Computed values

Within vdW-DF2, ZrIr₂Ga (P4/mmm) (remark: doubtful) is found to have an average vF of 5.260 10⁵ m/s. thiospinel Ni₂CoS₄ (Fd-3m) was studied in r2SCAN meta-GGA, where its volume per atom equals 15.3 Å^3/atom. Ta₂SiC (P6₃/mmc) was studied in r2SCAN meta-GGA, where its Ta 5d partial density of states at the Fermi level per eV per Ta atom equals 0.38, its Si 3p partial density of states at the Fermi level per eV per Si atom equals 0.22 and its C 2p partial density of states at the Fermi level per eV per C atom equals 0.084. Within r2SCAN meta-GGA, LaMgSn₂ (P4/mmm) is found to have a reflectivity (450 nm) of 57 %, a reflectivity (550 nm) of 59 %, a reflectivity (633 nm) of 64 % and a reflectivity (650 nm) of 65 %. Within DFT (PBEsol), SrCaRh₄Sn₄ (Cmmm) is found to have a lowest ω_opt(Γ) (< 0 if imaginary) of 49.47 1/cm. AlN (P6₃mc) (temperature: 300, grain: 20) was studied in Boltzmann equation in PET-MAD, on a structure that the potential relaxed and DFT didn't, where its orientationally averaged lattice thermal conductivity κ_lat with grain-boundary scattering (d = 20 nm, T = 300 K, ML potential, BTE) equals 36.02 W m⁻¹ K⁻¹. Co₃PtSe₈ (C2/m) was studied in r2SCAN+rVV10, where its volume-normalized absorption cross section of a small nanosphere in water (400–700 nm) equals 15 μm²/μm³ and its volume-normalized absorption cross section of a small nanosphere in water (700–1350 nm) equals 6.5 μm²/μm³. Al₅P₂SbAs₂ (C2) was studied in PET-MAD-S 1.6 (machine-learned potential), where its bulk modulus B equals 67 GPa. Na₂ThSb₂ (P-3m1) was studied in HSEsol, where its calculated Eg equals 1.14 eV. Within r2SCAN+U, CaLaFeSbO₆ (P1) is found to have a m*_DOS (electrons) of 0.54 m_0, a conduction band effective density of states Nc at 300 K of 9.8e+18 cm⁻³, an energy offset of the next same-spin conduction band of 0.69 eV, a hole effective mass of 12 m_0, a hole density-of-states effective mass of 8.6 m_0 and an effective density of states in the valence band at 300 K of 6.3e+20 cm⁻³. Within r2SCAN meta-GGA, HfTiNi2Sn2 (Pm) is found to have an electron effective mass at 2° from the normal to the ab plane of 0.66 m_0 and an effective mass of electrons in the plane perpendicular to that direction of 0.73 m_0. Within r2SCAN+SOC, In3GaAl2N6 (P3m1) is found to have a volume per atom of 13.1 Å^3/atom. Within r2SCAN+U, AgCu₂RuF₈ (P-1) is found to have an electric field gradient Vzz at Ru of -20.4 ×10²¹ V/m², a Ru quadrupolar asymmetry parameter ηQ of 0.28, a Ru NQCC (absolute value) of 227 MHz and a frequency of the uppermost Ru NQR line of 66.9 MHz. CrRhPd₂ (P4/mmm) was studied in r2SCAN meta-GGA, where its normalized volume derivative of the magnetic moment, (V/M)(dM/dV) equals 0.69 and its bulk modulus of elasticity equals 189 GPa. β-Si₃N₄ (at 6 gigapascals) was studied in DFT (PBEsol), where its lowest ω_opt(Γ) (< 0 if imaginary) equals 168.8 1/cm, its Tr(κL)/3 at 300 K equals 139.1 W m⁻¹ K⁻¹, its phonon thermal conductivity κph in the plane normal to c at 300 K equals 91.42 W m⁻¹ K⁻¹, its lattice thermal conductivity in the c direction at 300 K equals 234.6 W m⁻¹ K⁻¹ and its average lattice thermal conductivity of the isotopically pure crystal at 300 K equals 144.5 W m⁻¹ K⁻¹. In the lab, Si3N4 (P63/m) at ambient pressure shows a thermal conductivity of 29 W/(m K) (ceramic, hot-pressed sintered body) and a thermal conductivity of 69 W/(m K) (in the basal plane, 300 K). In the lab, Si3N4 (β, P63/m) at ambient pressure shows a thermal conductivity of 180 W/(m K) (along c, individual grain in sintered ceramic, thermoreflectance microscopy). TlCuHfTe₃ (P2₁/m) was studied in r2SCAN+rVV10, where its volume per atom equals 28.7 Å^3/atom. Within HSE06 hybrid DFT, cubic BaTiO3 (Pm-3m) is found to have a calculated smallest direct gap of 3.32 eV. Experimentally, it has a band gap of 3.41 eV (thermal gap from high-temperature equilibrium conductivity (above 600 C), conductivity minimum vs PO2). (Br3)(AsF6) (P-1) was studied in r2SCAN+rVV10, where its formation energy relative to the convex hull equals 0.0 meV/atom, its cohesive energy Ec equals 2.83 eV atom⁻¹ and its calculated density equals 3.79 g/cc. Within GW (G0W0 from r2SCAN), Ba₃In(BO₃)₃ (R-3) is found to have a calculated Eg of 6.40 eV. HfPdAl₂ (P4/mmm) (lattice parameters set to HfPdGa₂ values) was studied in HISS, where its lowest ω_opt(Γ) (< 0 if imaginary) equals 115.0 1/cm. Within r2SCAN meta-GGA, Ga₂Te₃ (Imm2) is found to have a net magnetic moment μ of 0.00 Bohr magnetons per atom. Ba(NO₃)Cl (Pnma) was studied in r2SCAN meta-GGA, where its Bader volume averaged over Ba sites equals 24.5 Å3, its Bader volume averaged over N sites equals 5.4 Å3, its Bader volume averaged over Cl sites equals 27.6 Å3 and its Bader volume averaged over O sites equals 13.8 Å3. W₃Mo₅ (Amm2) was studied in r2SCAN meta-GGA, where its N(EF) with SOC equals 0.45 per eV per atom. Within r2SCAN meta-GGA, MnPd₆Ga₂ (C2/m) is found to have a C44 of 42.2 GPa, a C55 of 28.6 GPa, a C66 of 65.1 GPa, a C15 of 24.9 GPa, a C25 of -0.7 GPa and a C35 of -28.6 GPa.